Hf₃VCo₄ (space group P4/mmm) (biaxial ε_∥ = -2%, (001) plane) was studied in DFT-HSE06, where its net spin moment equals 0.65 μ_B/atom.
Within DFT-HSE06, Mg₃Cd₂HgTe₆ (space group Cm) is found to have an E_f of -0.75 eV/atom.
Al₃NP₂ (space group P6₃mc) was studied in DFT-HSE06, where its computed bandgap energy equals 0.92 eV.
Cd substituting for Al (site 6 of 10) in AgAl5 (space group P3m1) (1 in 40) was studied in vdW-DF2, where its electronic DOS in a window of about ±0.4 eV centered on the Fermi energy equals 0.364 states/eV per atom.
Within r2SCAN+rVV10, a hexagonal Ti₂AlC(0001)/rock-salt LaBi(100) junction is found to have an interface separation energy of 2.18 J/m2, a shortest nearest-neighbour distance across the interface of 2.72 angstrom and a Φ(Ti₂AlC) − Φ(LaBi) of 0.95 eV.
La2AgGa3 (space group P3m1) (at 1.5 GPa) was studied in DFT-HSE06 (remark: without LO-TO splitting), where its highest-frequency Γ mode without LO–TO splitting equals 192 cm^-1.
Within DFT-r2SCAN, barium chlorate (space group Fdd2) is found to have an average Ba Bader charge of 1.74 e, an average Cl Bader charge of 2.22 e and an average O Bader charge of -1.03 e.
CsRbLi₂ZrSe₄ (space group P2) was studied in r2SCAN+D3(BJ), where its mean atomic volume equals 30.3 Å³/atom.
Within DFT-PBEsol, Ni₇Ge (space group P6̄m2) is found to have a cell length a of 4.939 angstrom, a unit-cell parameter c of 4.044 angstrom, a mass density of 9.399 g/cm^3 and a mean distance to the closest neighbouring atom of 2.449 angstrom.
BaAl₂Si₂ (space group Cmcm) was studied in r2SCAN with spin–orbit coupling (remark: The undoped crystal's own electrons and holes change the coefficient by 10 μV/K or more up to 10²¹ per cm³ at 300 K, up to 10²¹ at 600 K and up to 10²¹ at 900 K, and the second set's often at heavier doping and lower temperature too. Those values, of which some even have their sign reversed, hang on the overlap, and on giving electrons and holes the same relaxation time. r2SCAN can close a real gap), where its undoped a-axis Seebeck coefficient at 300 K equals -22 μV K⁻¹, its undoped a-axis Seebeck coefficient at 600 K equals -32 μV K⁻¹, its undoped a-axis Seebeck coefficient at 900 K equals -38 μV K⁻¹ and its thermoelectric power of the undoped crystal parallel to the b axis at 900 K equals 29 μV K⁻¹.
Within PET-OMAD-S (machine-learned potential), BaAu₂ (space group P6/mmm) is found to have a mean atomic volume of 27.2 Å³/atom. When it is measured, the volume is 27.44 Å³/atom (diffraction).
KHCl₂ (space group R3̄m) was studied in DD-PBE0, where its computed minimum direct energy gap equals 9.099 eV.